* Zn2PdTa2Zr (space group I4mm, No. 107): HSE06 volume 17.0 Å³ per atom
* CoMgF6 (space group R-3, No. 148): r2SCAN+U volume 11.2 Å³ per atom
* Ba2AgSb (space group R3m): LDA volume 39.5 Å³ per atom
* IrN (space group F-43m, No. 216): r2SCAN volume 12.4 Å³ per atom
* K5LiSbAs (space group R3m): MACE-MPA-0 (machine-learned potential) volume 35.5 Å³ per atom
* pyrite-type SiO2: MS-PBEl volume 7.4 Å³ per atom; vs measured: SiO2 (P3221): volume 13.03 Å³/atom (diffraction)
* IrNaSe2 (space group R-3m, No. 166): r2SCAN+SOC volume 20.5 Å³ per atom
* Ag7Sr3Ge4 (space group C2/m, No. 12): r2SCAN volume 21.7 Å³ per atom
* SnHfSe3Te (space group P3m1, No. 156): rVV10 volume 27.9 Å³ per atom
* CrSnSe4 (space group C2/m): r2SCAN+rVV10 volume 23.4 Å³ per atom
* ordered In0.5Al0.5P (space group P3m1, No. 156), +1.5% equibiaxial strain in (0001): PBEsol+D3(BJ) volume 23.1 Å³ per atom
* CuSc6P2 (space group P-62m, No. 189): r2SCAN volume 19.2 Å³ per atom
* LuLaCN2O2 (space group P3m1, No. 156): r2SCAN volume 14.9 Å³ per atom
* Al3Zn2Ca (space group P6/mmm, No. 191): r2SCAN volume 18.6 Å³ per atom
* RhIrMnV (space group Pmmm, No. 47), +1.5% equibiaxial strain in (001): LDA volume 12.7 Å³ per atom
* Ag2TaSbO6 (space group P21/c): r2SCAN+rVV10 volume 11.9 Å³ per atom
* TlK3F4 (space group Amm2, No. 38): r2SCAN volume 19.6 Å³ per atom
* U2Ac5S12 (space group C2/m, No. 12): r2SCAN+rVV10 volume 29.6 Å³ per atom
* NpRb2Cs3F9 (space group P-3m1, No. 164): r2SCAN+U volume 25.4 Å³ per atom
* C9H17NO3 (space group P21, No. 4): r2SCAN+rVV10 volume 8.1 Å³ per atom
* wolframite-type TaScO4, +0.75% equibiaxial strain in (010): HSE06 volume 11.7 Å³ per atom
* AlGeO3 (space group P-31m, No. 162), 10 GPa: PBEsol volume 11.0 Å³ per atom
* Ga4La2O9 (space group Pbam, No. 55): r2SCAN volume 13.2 Å³ per atom
* Au6PdLi (space group I4/mmm, No. 139): HSE06 volume 16.7 Å³ per atom